We ran HSE06 hybrid DFT on ThNF (F4̄3m) and found that its calculated electronic band gap is 4.73 eV. In experiments on ThNF (R-3m), the band gap is 3.0 eV (approximate experimental value).